Calculations on LaAg2CuF8 (P-1) with r²SCAN yield a cell volume per atom of 14.5 Å³/atom.

Calculations on MnAl3Ge (Pmm2) with r²SCAN yield a cell volume per atom of 16.6 Å³/atom.

With BEEF-vdW, we obtain for Cd1 F6 Na3 (R3) a cell volume per atom of 15.3 Å³/atom.

Calculations on Au1 Ba1 Sr3 (Pm-3m) with r²SCAN yield a cell volume per atom of 48.9 Å³/atom.

With DFT-LDA, we obtain for L12 TiPd3 a cell volume per atom of 14.1 Å³/atom. As measured, it has a volume of 13.94 Å³/atom (diffraction).

Calculations on Yb-211 (BaYb2CuO5) with BLYP yield a cell volume per atom of 14.4 Å³/atom. Experimentally, BaYb2CuO5 (Pnma) has a volume of 13.28 Å³/atom (diffraction).

Calculations on Mo1 Ta4 Ti1 (C2/m) (uniaxially strained by -1.5% along [100]) with r²SCAN yield a cell volume per atom of 17.3 Å³/atom.

Calculations on C2 Nb4 S1 Se1 Te2 (Cm) (biaxially strained by +1.5% in the (100) plane) with r2SCAN+D3(BJ) yield a cell volume per atom of 18.4 Å³/atom.

Calculations on Lu4 S3 Te3 (Pm) with vdW-DF2 yield a cell volume per atom of 31.4 Å³/atom.

Calculations on Hf1 S8 Sn1 Ti2 (P3m1) (under 2 GPa pressure) with rVV10 yield a cell volume per atom of 20.7 Å³/atom.

With r²SCAN, we obtain for Li3GaRh2O6 (C2/m) a cell volume per atom of 9.2 Å³/atom.

With r²SCAN, we obtain for Au1 In2 Na1 (Cmcm) a cell volume per atom of 23.1 Å³/atom.

With r2SCAN+rVV10, we obtain for In1 Pd3 Sn2 (Cmmm) a cell volume per atom of 20.1 Å³/atom.

With r2SCAN+rVV10, we obtain for Mo1 Se6 V2 (P3m1) a cell volume per atom of 20.6 Å³/atom.

Calculations on Bi1 Ca3 I2 Mg1 P1 (Pm) with r2SCAN+rVV10 yield a cell volume per atom of 31.5 Å³/atom.

Calculations on HfSiO4 (P-4m2) with SevenNet-l3i5 (machine-learned potential) yield a cell volume per atom of 10.3 Å³/atom. In the lab, HfSiO4 (I41/amd) shows a volume of 10.73 Å³/atom (diffraction).

Calculations on Br2 S2 Zr1 (C2/m) with r2SCAN+rVV10 yield a cell volume per atom of 26.3 Å³/atom.

With MACE-MPA-0+D3(BJ) (machine-learned potential), we obtain for pyrite-type GeN2 (Pa-3) a cell volume per atom of 8.8 Å³/atom.

Calculations on C3 Hf1 Ta2 V1 (Cm) with r²SCAN yield a cell volume per atom of 12.3 Å³/atom.

Calculations on Ir1 Ta6 W5 (Immm) with r²SCAN yield a cell volume per atom of 16.6 Å³/atom.

With r²SCAN, we obtain for X1-Er2SiO5 a cell volume per atom of 12.1 Å³/atom. Measurements on it find a volume of 12.28 Å³/atom (diffraction).

With r²SCAN, we obtain for Fe13 Ir3 (P4/mmm) a cell volume per atom of 12.5 Å³/atom.

Calculations on Nb1 Se2 Ta3 (P4mm) with r2SCAN+rVV10 yield a cell volume per atom of 18.9 Å³/atom.

Calculations on Ag1 Cu1 Se3 (C2/c) with r²SCAN yield a cell volume per atom of 22.6 Å³/atom.